{"compound": "tetragonal CdGeP2", "space_group": "I-42d, tetragonal", "system": "fixed ZnGeP2 cell", "method": "LDA", "calculated lowest direct bandgap [eV]": 1.295, "experiment": "unstrained CdGeP2 (chalcopyrite, I-42d): band gap = 1.8 eV (298 K)"}
{"compound": "LiPN2", "space_group": "I-42d", "method": "PBEsol", "lowest zone-centre optic mode frequency (negative when imaginary) [cm-1]": 317.8, "direction-averaged lattice contribution to the thermal conductivity at room temperature [W/m·K]": 40.42, "lattice thermal conductivity perpendicular to the c axis at room temperature [W/m·K]": 39.26, "lattice thermal conductivity in the c direction at room temperature [W/m·K]": 42.74, "lattice thermal conductivity (κ_xx + κ_yy + κ_zz)/3 at room temperature with one isotope per element [W/m·K]": 42.16}
{"compound": "Mg2Cu4ZnPb", "space_group": "P63/mmc", "method": "r²SCAN", "magnetization M [μ_B/atom]": 0.00}
{"compound": "half-Heusler ScAuSn", "space_group": "F-43m", "system": "at 1 GPa", "method": "PBEsol", "volume [A^3/atom]": 21.8, "experiment": "ScAuSn (F-43m) at ambient pressure: volume = 22.04 Å³/atom (diffraction)"}
{"compound": "Hf2Ta3C5", "space_group": "R-3m", "method": "PBEsol", "D(E) averaged from about 0.2 eV below to about 0.2 eV above E_F [states/eV per atom]": 0.271, "isotropic shear modulus μ (Hill approximation) [GPa]": 221.4, "E_VRH [GPa]": 535.1, "c11 [GPa]": 588.4, "c12 [GPa]": 149.4, "c13 [GPa]": 179.8}
{"compound": "monoclinic NaNpO4", "space_group": "C2/m, monoclinic", "method": "r²SCAN", "calculated smallest direct gap [eV]": 1.38}
{"compound": "cubic Bi4Ni4Sc3Y", "space_group": "P-43m, cubic", "method": "PBEsol", "transverse sound velocity v_t of the polycrystalline aggregate [km/s]": 2.558, "Debye temperature from elastic constants [K]": 310.8}
{"compound": "monoclinic HfIn2O6Rb2", "space_group": "C2/m, monoclinic", "method": "r²SCAN", "donor level depth E_C − E_D (hydrogenic model) [meV]": 62.27, "effective Bohr radius of a hydrogenic donor [angstrom]": 10.5, "static relative permittivity ε_r screening a point charge": 11.2}
{"compound": "cubic F6Rb2Si", "space_group": "Fm-3m, cubic", "method": "PBEsol", "remark": "without LO-TO splitting", "top zone-centre optical mode [cm-1]": 718, "experiment": "highest zone-centre phonon = 732 cm⁻¹ (powder, infrared absorption in Nujol mull)"}
{"compound": "LiH", "space_group": "Fm-3m", "method": "HSE06", "calculated band-gap energy [eV]": 3.99}
{"compound": "orthorhombic SnZr3", "space_group": "Cmcm, orthorhombic", "method": "a learned potential, Reuss's bound at 300 K, on a structure that the potential relaxed and DFT didn't", "K_R (300 K, MLIP) [GPa]": 106.4}
{"compound": "RbLi2AlF6", "space_group": "Immm", "method": "r²SCAN", "density [g/cm3]": 3.12, "atomization energy per atom [eV atom⁻¹]": 4.72}
{"compound": "BaSr2F6", "space_group": "P-3m1", "method": "HSE06", "calculated smallest direct gap [eV]": 8.87, "density [g/cm3]": 4.49, "E_hull (compound itself excluded from the hull) [meV/atom]": 14}
{"compound": "Pt", "space_group": "Fm-3m", "method": "PBE", "volume [A^3/atom]": 15.6, "experiment": "volume = 15.09 Å³/atom (diffraction)"}
{"compound": "rhombohedral Cu2GaSr", "space_group": "R-3m, rhombohedral", "method": "PBEsol with the coupling to phonons", "γ [mJ/(mol K²)]": 6.20}
{"compound": "Li4ZrTiN4", "space_group": "Pmm2", "method": "HSE06", "ΔE_f [eV atom⁻¹]": -1.13}
{"compound": "NiTcO3", "space_group": "R-3", "method": "PBE+U", "magnetization M [μ_B/atom]": 0.00}
{"compound": "CuMnF6", "space_group": "P-1", "method": "r²SCAN+U", "density [g/cm3]": 4.18, "E_hull (compound itself excluded from the hull) [meV/atom]": -58}
{"compound": "orthorhombic CdMg2MnTe4", "space_group": "Pnma, orthorhombic", "method": "r²SCAN+rVV10", "magnetization M [μ_B/atom]": 0.00}
{"compound": "hexagonal BeRe3Si2Ti3", "space_group": "P-62m, hexagonal", "method": "PBEsol with the coupling to phonons", "γ [mJ/(mol K²)]": 16.06}
{"compound": "B2 CuSc", "method": "PBE", "calculated band-gap energy [eV]": 0.00, "experiment": "band gap = 0 eV (CsCl type, a metal, no gap)"}
{"compound": "CoPt5Ge", "space_group": "P4/mmm", "method": "PBE", "volume [A^3/atom]": 15.8}
{"compound": "hexagonal C4Nb4SnW", "space_group": "P-6m2, hexagonal", "method": "PBEsol, quasi-harmonic to first order", "orientationally averaged linear TEC α at room temperature (GGA-PBEsol) [10⁻⁶/K]": 5.4, "PBEsol mean coefficient of linear thermal expansion (CLTE) between 300 and 1000 K [10⁻⁶/K]": 6.3, "PBEsol Grüneisen parameter γ at room temperature": 1.56}
{"compound": "AuCd", "space_group": "P-6m2", "system": "(11-20) surface, 9.1 Å film", "method": "PBE+D3", "D(E) averaged from about 0.2 eV below to about 0.2 eV above E_F [states/eV per atom]": 0.323}